Calculated properties

- V7Ni [I4/mmm]: r²SCAN V/N 12.8 A^3/atom
- Pt2Ni3Pb4 [P3m1], -2.25% biaxial strain in the (0001) plane: SevenNet-0 (machine-learned potential) V/N 19.4 A^3/atom
- MgAl2Se4 [I-42m]: PBEsol V/N 24.7 A^3/atom
- HfRh2IrB [P4/mmm]: r²SCAN V/N 13.9 A^3/atom
- GeTe0.756Se0.244 [R3m], random solid solution: r2SCAN+rVV10 V/N 26.3 A^3/atom
- Zr5Cu3 [P4/mmm], +1% biaxial strain in the (001) plane: MACE-MPA-0 (machine-learned potential) V/N 19.2 A^3/atom
- InAlSb2 [P2/m]: r²SCAN V/N 26.5 A^3/atom
- Y3Ga [I-4]: r²SCAN V/N 28.8 A^3/atom
- Hf3FeCo8 [R3m]: r²SCAN V/N 13.1 A^3/atom
- In2AlAsSb2 [F222]: PET-OMAD-S (machine-learned potential) V/N 23.9 A^3/atom
- Ag5Zn4Ga2 [C2/m]: r²SCAN V/N 15.9 A^3/atom
- W3Se2S4 [P-3m1]: r2SCAN+D4 V/N 19.1 A^3/atom
- Sc3RhAl2 [P4/mmm]: r²SCAN V/N 18.3 A^3/atom
- Hg2Zn3Se4Te [R3m], at 8 GPa: r2SCANh V/N 23.6 A^3/atom
- ZnAl2Si2 [C2/m]: r²SCAN V/N 17.5 A^3/atom
- Ba3SrPd8 [R3m]: r²SCAN V/N 21.1 A^3/atom
- MgCuP [P4/nmm]: HSE06 V/N 15.1 A^3/atom
- Ta3MoSi2 [Cmmm]: PET-OMAD-S (machine-learned potential) V/N 15.6 A^3/atom
- KPr(CO3)2 [C2/c]: r²SCAN V/N 14.1 A^3/atom
- rhombohedral lanthanum gallium oxide [R-3c], at 4.5 GPa: SevenNet-l3i5+D3(BJ) (machine-learned potential) V/N 11.6 A^3/atom; vs experiment: LaGaO3 (R-3c) at ambient pressure: volume 11.91 Å³/atom (diffraction)
- CBrN [P4/nmm]: LDA V/N 20.5 A^3/atom
- Hg5ZnSe5Te [P3]: PBEsol V/N 28.6 A^3/atom
- D022 VPt3: r²SCAN V/N 14.7 A^3/atom; vs experiment: volume 14.58 Å³/atom (diffraction)
- LaAlSi2 [P-3m1]: r²SCAN V/N 21.7 A^3/atom; vs experiment: volume 21.80 Å³/atom (diffraction)
- dizirconium carbide (Zr2C) [P-3m1]: PET-OMat-S (machine-learned potential) V/N 17.4 A^3/atom
- ZnAl4As4Se [R3m]: SG4 V/N 22.7 A^3/atom
- Cu2ZrP2 [P-3m1], +4.5% uniaxial strain along [0001]: PBEsol V/N 15.3 A^3/atom
- IrCu [P4mm]: vdW-DF V/N 14.0 A^3/atom
- 6H-ZnS [P63mc]: Stillinger-Weber (force field) V/N 19.7 A^3/atom; vs experiment: ZnS (4-layer polytype, P63mc): volume 19.81 Å³/atom (diffraction)
- NbPt4Se8Te2 [P3m1], +0.8% biaxial strain in the (0001) plane: rVV10 V/N 23.4 A^3/atom
- Ba2CrS4 [Pnma]: r2SCAN+rVV10 V/N 26.1 A^3/atom
- K2SrPaTe4 [P2/m]: r2SCAN+rVV10 V/N 37.6 A^3/atom